| crystal | space group | case | observed | functional | result |
|---|---|---|---|---|---|
| Hg$_{3}$AsS$_{4}$Cl | P6$_{3}$mc | temperature: 300, bands: hse06, carriers: electrons, doping: 19 | band gap = 2.41 eV (optical absorption) | derived from HSE06 and from r2SCAN's bands fitted to HSE06's (with spin-orbit coupling) | calculated energy gap including spin-orbit interaction 2.21 eV |
| NaAsTe$_{2}$ | P2$_{1}$ | gap: HSE06, wavelength: 1550, thickness: 500 | - | HSE06 (with r2SCAN's spin-orbit coupling added) | calculated energy gap including spin-orbit interaction 1.28 eV; calculated difference between the minimum direct and fundamental band gaps including spin–orbit coupling 0.17 eV |